Simulation summary

Task: estimate the hybrid DFT (HSE06) result for LiPbBr3 (space group R-3).
Answer: calculated smallest direct gap 3.95 eV

Task: estimate the DFT (r2SCAN) result for Rb3NbO4 (space group Pmn2_1).
Answer: maximum thickness-mode coupling k_t² for longitudinal bulk acoustic waves 12.3 %, maximum longitudinal piezoelectric coefficient d_33 45.0 pC/N, maximum longitudinal piezoelectric constant e_33 0.46 C m⁻², highest e31,f of a substrate-clamped film 0.60 C m⁻², maximum piezoelectric voltage constant g_33 559.7 mV m/N and largest ratio of the squared effective piezoelectric coefficient e31,f to the absolute permittivity 6.2 GPa

Q: What does DFT (r2SCAN) give for OsAs2 (space group I4/mcm)?
A: The volume is 16.4 Å³/atom.
When OsAs2 (Pnnm) is measured, the volume is 16.82 Å³/atom (diffraction).

Task: estimate the DFT (PBEsol) result for Zn2SSe (space group P3m1) (-1.5% biaxial strain in the (0001) plane).
Answer: C33 147.3 GPa, C44 24.69 GPa, ΔE vs. the undeformed cell 5.092 meV per atom, mean biaxial stress (tension positive) -2.264 GPa, isotropic Poisson ratio (VRH) 0.326 and speed of sound (longitudinal, polycrystalline) 4.904 km/s

Task: estimate the DFT (r2SCAN) result for Cs9Ni8O17 (space group P-1) (remark: the magnetic order is undecided).
Answer: max. atomic moment 0.67 μ_B and saturation magnetization 0.12 T

Task: estimate the VASP (PBEsol with hybrid band edges) result for InSe, doped with 10^18.1 cm⁻³ Cd, grown at 650 °C with anion share 1.
Answer: log10 of the hole concentration in cm⁻³ 16.01

Task: estimate the DFT (PBE) result for 2H-AlN (at 6 GPa).
Answer: volume 10.4 Å³/atom
Measurements on AlN (P63mc) at ambient pressure find a volume of 10.43 Å³/atom (diffraction).

Q: What does DFT (r2SCAN) give for ilmenite-type CuVO3 (space group R-3) (gap: HSE06, wavelength: 589, thickness: 500)?
A: The calculated Kane energy at the minimum direct band gap is 0.07 eV.

Task: estimate the DFT (r2SCAN) result for U2RhC2 (space group I4/mmm).
Answer: crystal density 13.17 g/cc, decomposition energy (negative if stable) -7 meV per atom, cohesive energy E_c 6.75 eV per atom and D(E_F) 0.71 per eV per atom

Task: estimate the DFT (r2SCAN) result for BaYO(BO3) (space group P-6).
Answer: E_form -3.29 eV per atom

Q: What does DFT (r2SCAN) give for NbMo3 (space group P2/m)?
A: The lowest optical phonon frequency at Γ (imaginary shown as negative) is 175.5 cm-1.

Q: What does DFT (r2SCAN) give for Cu3BSe3 (space group R3c)?
A: The crystal density is 5.45 g/cc and the cohesive energy E_c is 3.70 eV per atom.